Q: What does PET-OMat-S (machine-learned potential) give for CoNi₃Ge₂ [P4mm]?
A: The atomic volume is 12 Å³/atom.

Q: What does PBEsol give for ordered Ba₂Si₀.₇₅Ge₀.₂₅O₄ [Pm]?
A: The calculated bandgap energy is 4.6 eV.

Task: estimate the r2SCAN result for PuOsB₂ [Pnma].
Answer: formation energy -0.5 eV/atom

Q: What does r2SCAN give for the point defect Fe_Mo (site 2 of 2) in a sheet of Nb₂WMo₂S₁₀ (1 in every 4 substituted)?
A: The lattice parameter a is 3.252 Å, the b lattice parameter is 28.05 Å, the geometric thickness (center to center of the outermost atoms) is 3.149 Å, the ⟨d⟩ from the doped site to its 6 NNs is 2.316 Å and the relative change in area per atom is -1.317 %.

Q: What does HSE06 give for B2PSb [R3m] (+1.5% biaxial strain in the (11-20) plane)?
A: The calculated Eg^dir is 2.054 eV.

Q: What does Stillinger-Weber (force field) give for Cd₃Hg₂ZnSe₆ [P3m1]?
A: The G_Hill is 25.94 GPa, the VRH-averaged elastic modulus E is 67.26 GPa, the C11 is 95.27 GPa, the C12 is 39.21 GPa, the C13 is 33.88 GPa and the C33 is 92.00 GPa.

Task: estimate the HSE06 result for SrAgZnSi₂ [I4̄m2].
Answer: lowest zone-center optical phonon frequency (negative if imaginary) 86.89 1/cm

Q: What does r2SCAN give for CsPa₂O₆ [Fd3̄m]?
A: The atomic volume is 21 Å³/atom.

Q: What does r2SCAN+rVV10 give for BaTaSbS₆ [P312]?
A: The in-plane (ab) hole effective mass is 1.8 m0 and the mh* along c is 1.6 m0.

Task: estimate the HSE06 result for ScIr₂O₆ [P3̄1m].
Answer: largest absolute integrated magnetization in any Ir atomic sphere 0.69 μB and largest absolute integrated magnetization in any O atomic sphere 0.16 μB

Q: What does HSE06 + spin-orbit coupling give for electron carriers in Cu₂CdO₄ [I4₁/a]?
A: The thermopower at 300 K for a doping level of 1e+18 cm⁻³ is -574 μV K⁻¹, the thermopower at 300 K for a doping level of 1e+19 cm⁻³ is -376 μV K⁻¹, the thermopower at 300 K for a doping level of 1e+20 cm⁻³ is -184 μV K⁻¹ and the thermopower at 300 K for a doping level of 1e+21 cm⁻³ is -50 μV K⁻¹.

Q: What does r2SCAN+U give for BaSrYWO6 [P2]?
A: The fully spin-polarised energy range at the top of the valence band is 2.32 eV and the energy of the other spin channel's band edge above the conduction band minimum is 0.43 eV.

Q: What does vdW-DF2 give for zircon-type GdVO₄?
A: The atomic volume is 15 Å³/atom.
In experiments on it, the volume is 13.86 Å³/atom (293 K, diffraction).

Task: estimate the r2SCAN+rVV10 result for the neutral point defect Y_Ni (site 2 of 4) in Y₃Ni₈Ag [Cm] (supercell size: 36 atoms, reference: pure elements).
Answer: formation energy E_f 2.7 eV

Task: estimate the r2SCAN with HSE06 band edges result for the point defect La_Nb in Ca₂LaNbO₆ [Pc].
Answer: zero-phonon line for electron capture in charge state -1 3.38 eV, Franck–Condon shift for electron capture at charge -1 0.76 eV, mean energy of the phonons coupled to electron capture by a center of charge -1 63 meV, classical CC-diagram barrier to nonradiative electron trapping by a defect of charge -1 2.28 eV, luminescence peak if a centre of charge -1 captures an electron radiatively 2.62 eV and emission FWHM at 300 K for electron capture in charge state -1 0.56 eV

Task: estimate the r2SCAN result for YNiZn [P-62m].
Answer: electronic density of states at the Fermi level N(EF) 0.75 per eV per atom

Q: What does r2SCAN+rVV10 give for Fm-3m MgS(100) on Ia-3 Ho2O3(100)?
A: The work of separation per unit area is 0.807 J/m^2, the smallest cross-interface atomic separation is 1.87 Å and the dipole-induced potential shift at the interface is -0.577 eV.

Task: estimate the r2SCAN result for Sm₂Si₂O₇ [P2₁/c] (remark: 4f levels left out).
Answer: energy above the hull (EAH) 0.0 meV per atom and density 5.89 g/cm³
In the lab, it shows a density of 5.2 g/cm³ (monoclinic).

Q: What does HSE06 give for La4BiCl5 [C2/m]?
A: The largest absolute integrated magnetization in any La atomic sphere is 0.21 μB.

Q: What does r2SCAN+rVV10 give for Sr2ZnSb2 [Ibam]?
A: The effective mass of electrons along the crystallographic b axis is 0.32 m0, the electron effective mass me* along the a direction is 0.71 m0 and the electron effective mass along the c axis is 0.91 m0.

Q: What does r2SCAN+rVV10 give for Pm3̄m Sc₃InN(100)/P2₁/c As₂S₃(010)?
A: The smallest cross-interface atomic separation is 2.50 Å and the dipole-induced potential shift at the interface is -1.84 eV.

Q: What does r2SCAN give for ErZnIn [P6₃/mmc]?
A: The orbital-resolved DOS at EF for Er 5d (eV⁻¹ per Er atom) is 1.19, the orbital-resolved DOS at EF for Zn 3d (eV⁻¹ per Zn atom) is 0.021, the orbital-resolved DOS at EF for In 5s (eV⁻¹ per In atom) is 0.009 and the orbital-resolved DOS at EF for In 5p (eV⁻¹ per In atom) is 0.40.

Q: What does PET-MAD-S 1.6 (machine-learned potential) give for RbAuF₆ [R3̄m]?
A: The bulk modulus is 18 GPa.

Q: What does HSE06 give for Ca₂Ru₃O₈ [C2/m]?
A: The optical permittivity ε_opt is 5.38, the refractive index is 2.32, the birefringence magnitude is 0.680, the reflectivity below the band gap is 0.158 and the electronic contribution to the polarizability is 23.6 Å³ per formula unit.